DFT results

Within r²SCAN+rVV10, LaCrSe3 (Pnma) is found to have a maximum magnetic moment on an individual atom of 2.89 Bohr magnetons, a J_s of 0.00 T and an energy of the lowest non-ferromagnetic order relative to the ferromagnetic state of -3 meV per magnetic atom.
Within SevenNet-l3i5+D3(BJ) (machine-learned potential), In2NP (Pmc21) (-2% uniaxial strain along [100]) is found to have an energy difference ΔE with respect to the unstrained lattice of 1.699 meV/atom and a σ_uniaxial (tensile > 0) of -1.362 GPa.
tetragonal rutile SnO₂ (under 4 GPa pressure) was studied in PBEsol, where its G_Hill equals 85.86 GPa, its VRH Young's modulus equals 226.8 GPa, its C11 equals 243.1 GPa, its C12 equals 190.3 GPa and its C13 equals 160.5 GPa. In the lab, SnO2 (P42/mnm) at ambient pressure shows a shear modulus of 101 GPa (single crystal, Voigt-Reuss-Hill average of ultrasonic elastic constants), a Young's modulus of 236 GPa (298 K) and a C11 of 261.7 GPa (single crystal). In the lab, SnO2 (cassiterite (rutile structure), P42/mnm) at ambient pressure shows a C12 of 177.2 GPa (298 K) and a C13 of 155.5 GPa (298 K).
Mn₆Au₂Sn (P4/nmm, #129) was studied in r²SCAN, where its maximum magnetic moment on an individual atom equals 4.02 Bohr magnetons, its J_s equals 0.00 T, its abs((N_↑ − N_↓)/(N_↑ + N_↓)) at E_F equals 0.0 % and its energy of the lowest non-ferromagnetic order relative to the ferromagnetic state equals -271.9 meV per magnetic atom.